DFT results

Hf₂ZrSnS₈ (hafnium zirconium tin sulfide) in No. 10
functional: LDA
computed band gap: 0.15 eV

intermetallic Cs₃NaZn₂Sn₂ in No. 6
functional: r2SCAN
computed band gap: 0.41 eV

beta-zinc tetraborate
functional: r2SCAN
computed band gap: 6.36 eV

Sr₂FeO₄ (strontium iron oxide) in No. 14
functional: HSE06
computed band gap: 2.43 eV

Gd₂Pd₂O₅ (gadolinium palladium oxide) in No. 84
functional: HSE06
computed band gap: 2.95 eV

NiPdAg₂O₄ (nickel palladium silver oxide) in No. 10, under biaxial strain of +2% in the (001) plane, other dimensions fixed
functional: PBEsol
computed band gap: 0.00 eV

LiBaHoS₃ (lithium barium holmium sulfide) in No. 63
functional: HSE06
remark: 4f levels left out
computed band gap: 2.72 eV

SrPd₂P₄ (strontium palladium phosphide), slab cut parallel to the (100) plane, about 10 Å thick, orientation given in the ordered crystal's axes, with antimony in place of the outermost phosphorus
functional: HSE06
computed band gap: 0.00 eV

FeNbScSiGe in No. 8
functional: PBEsol
computed band gap: 0.00 eV

Y₄GeO₈ in No. 12
functional: r²SCANh
computed band gap: 4.32 eV

CsK₂OsO₄ (cesium potassium osmium oxide) in No. 119
functional: PBEsol
computed band gap: 0.00 eV

Ga₆InP₅As₂ in No. 160
functional: rMS-RPBEl
computed band gap: 0.68 eV

GaInCu₂Se₂S₂ in No. 42
functional: AM05
remark: doubtful: the gap is so narrow that the bands may be crossed or inverted
computed band gap: 0.10 eV
expt.: GaInCu2Se2S2 (alloy, I-42d): band gap 1.56 eV (nanostructure, 295 K, optical absorption)

NaCaP (sodium calcium phosphide) in No. 189
functional: HSE06@PBE
computed band gap: 2.29 eV

Zr4RhIr in I422
functional: r2SCAN
computed band gap: 0.00 eV

Ag₂MgHgF₆ (silver magnesium mercury fluoride) in No. 146, fixed Na₂MgHgF₆ cell
functional: GW (G₀W₀@PBEsol)
computed band gap: 3.56 eV

Si3CN4 in Pm
functional: PBEsol+D3
computed band gap: 0.85 eV

ordered Mg₀.₂Zn₀.₈Te in No. 82
functional: G0W0 with spin-orbit coupling
computed band gap: 2.48 eV

CS₁₄ in No. 166, 4 GPa
functional: r²SCAN+D3(BJ)
computed band gap: 2.46 eV

CdRbPBr₃Cl₃ in No. 1
functional: HSE06
computed band gap: 3.68 eV

KZrF₅·H₂O in No. 14
functional: HSE06
computed band gap: 8.27 eV

wurtzite AlN in P63mc
functional: HSE06
computed band gap: 5.60 eV
expt.: band gap 6.2 eV (adamantine, 300 K)

iron(III) arsenate in No. 2
functional: HSE06
computed band gap: 4.22 eV

SiAsTe in No. 52
functional: HSE06+D3
computed band gap: 1.63 eV